Calculated properties

- Co2FeGa [Fm-3m]: revTPSS local spin moment on Co 1.21 Bohr magnetons, local spin moment on Fe 2.77 Bohr magnetons
- Heusler MnCo₂Si [#225]: rev-vdW-DF2 local spin moment on Co 1.06 Bohr magnetons, local spin moment on Mn 2.88 Bohr magnetons; vs lab value: ordered moment 0.75 μB (Heusler, for Co), ordered moment 3.6 μB (L21, for Mn)
- Ba2CoWO6 [Fm-3m]: PBE+D3 local spin moment on Co 2.50 Bohr magnetons; vs lab value: ordered moment 2 μB (cubic double perovskite, rock-salt ordered, powder, for Co, 2 K, neutron diffraction)